DFT results

When Cs2EuSnCl6 (Fm-3m, No. 225) is calculated with r²SCAN+rVV10, the calculated min. direct gap is 1.00 eV and the calculated SOC-corrected band gap is 0.63 eV. We ran hybrid DFT (HSE06) on RbKSiSe3 (C2/m) and found that its calculated min. direct gap is 2.94 eV and its calculated SOC-corrected band gap is 2.84 eV. We ran hybrid DFT (HSE06) on YAs (F-43m, No. 216) and found that its calculated min. direct gap is 2.28 eV and its mass density is 4.05 g/cm³. Experimentally, YAs (phase not stated) has a density of 5.59 g/cm³ (cubic). When Pb2MnUO6 (C2/m, No. 12) is calculated with hybrid DFT (HSE06), the calculated min. direct gap is 2.26 eV and the calculated SOC-corrected band gap is 2.08 eV. We ran HSE06+D3 on MoBr3 (R-3c, No. 167) and found that its calculated min. direct gap is 2.34 eV, its mass density is 5.56 g/cm³ and its decomposition energy (negative if stable) is 92 meV/atom. When MoBr3 (phase not stated) is measured, the density is 4.89 g/cm³. We ran hybrid DFT (HSE06) on Na4Cr2O8·3H2O (Fdd2) and found that its calculated min. direct gap is 4.50 eV and its calculated SOC-corrected band gap is 4.50 eV. We ran HSEsol on LiAlSnSe4 (I-4, No. 82) and found that its calculated min. direct gap is 2.90 eV, its calculated SOC-corrected band gap is 2.74 eV, its mass density is 4.30 g/cm³ and its decomposition energy (negative if stable) is 21 meV/atom. When langasite-type Ba3Ga3NbSi2O14 is calculated with hybrid DFT (HSE06), the calculated min. direct gap is 5.36 eV, the calculated SOC-corrected band gap is 5.25 eV, the mass density is 5.02 g/cm³ and the decomposition energy (negative if stable) is -12 meV/atom. When Na2AgNiBr6 (P1, No. 1) is calculated with r²SCAN+U+rVV10, the calculated min. direct gap is 0.37 eV. When V2O5 (Pnma, No. 62) is calculated with hybrid DFT (HSE06), the calculated min. direct gap is 3.73 eV. In the lab, V2O5 (Pmmn) shows a smallest direct gap of 2.3 eV (powder, diffuse reflectance). When TlFeBr3 (Pnma) is calculated with hybrid DFT (HSE06), the calculated min. direct gap is 3.64 eV and the calculated SOC-corrected band gap is 3.05 eV. When orthorhombic FeTe2 is calculated with r²SCAN+D4, the calculated min. direct gap is 0.90 eV.